Simulation summary

Compound, Symmetry, System, observed, Functional, Remark, Result
MgPt5As, "P4/mmm, tetragonal", -, -, DFT (PBEsol), -, lowest zone-center optical phonon frequency (negative if imaginary) 75.32 cm-1
Rh2NbAl, "P4/mmm, tetragonal", -, -, r2SCAN meta-GGA, -, shear modulus G 114 GPa; Young's modulus E 293 GPa
Nd10OSe14, "I4_1/acd, tetragonal", -, "a = 15.598, c = 20.629 Å (293 K, diffraction)", revTPSS, -, unit-cell parameter a 15.656 Å; length of lattice vector c 20.642 Å
Hf2VN4, "C2/m, monoclinic", -, -, r2SCAN+rVV10, -, magnetization M 0.00 Bohr magnetons per atom
AgMg2GaS4, "I-42m, tetragonal", H interstitial defect (H_i), -, r2SCAN with HSE06 band edges, -, emission FWHM at room temperature for hole capture in charge state -1 0.55 eV
C10H7N5O2, "Cc, monoclinic", -, -, r2SCAN+rVV10, -, theoretical band gap Eg 1.56 eV
LaPtAg, "Cmcm, orthorhombic", -, -, r2SCAN meta-GGA, -, magnetization M 0.00 Bohr magnetons per atom
Cr5O8, "C2/m, monoclinic", -, -, r2SCAN+U, -, magnetization M 0.62 Bohr magnetons per atom
CuGeSiP3, "Cc, monoclinic", -, -, r2SCAN meta-GGA, -, average electron effective mass 0.30 m₀
TiAl2Ge, "I4/mmm, tetragonal", -, -, r2SCAN meta-GGA, -, average surface energy of the equilibrium crystal shape 1.17 J/m2; flatness of the equilibrium crystal shape 1; elongation of the equilibrium crystal shape 1.05; Wadell sphericity of the Wulff polyhedron 0.91; formation energy of a 5 nm nanoparticle -0.231 eV atom⁻¹
BaPdTe, "P6_3/mmc, hexagonal", "(10-12) face, top layer PdTe, then 2 Ba", -, r2SCAN+rVV10, -, perpendicular relaxation of the outermost palladium atoms away from the slab's central plane -0.43 Å; perpendicular relaxation of the outermost tellurium atoms away from the slab's central plane -0.01 Å
Ti9Al3C2N, P-3m1, -, -, mTASK, -, theoretical band gap Eg 0.00 eV
LiBaP, "P-6m2, hexagonal", -, -, r2SCAN+rVV10, -, shear modulus G 27.2 GPa; Young's modulus E 67.1 GPa; Poisson's coefficient ν 0.23; ρ_calc 3.87 g/cm^3; bulk modulus 41.5 GPa; universal elastic anisotropy index 0.37
CaLa3Ru, "Pmmm, orthorhombic", -, -, r2SCAN meta-GGA, -, occupation n_5d per La atom 2.2; mean energy of the filled lanthanum 5d states measured from the Fermi level -1.48 eV; occupation n_4f per La atom 0.2; mean energy of the filled lanthanum 4f states measured from the Fermi level -1.66 eV; occupation n_4d per Ru atom 7.4; mean energy of the filled ruthenium 4d states measured from the Fermi level -2.29 eV
RbK2Mg3H9, "R-3m, rhombohedral", -, -, r2SCAN shifted to the HSE06 gap, -, n⊥c (λ = 589 nm) 1.75; refractive index at 589 nm for light polarized along c 1.77
Pb4MnSe2Te3, "I4mm, tetragonal", "biaxial ε∥ = +2.4%, (001) plane", -, DFT (PBEsol), not the ground state, V/N 30.9 A^3/atom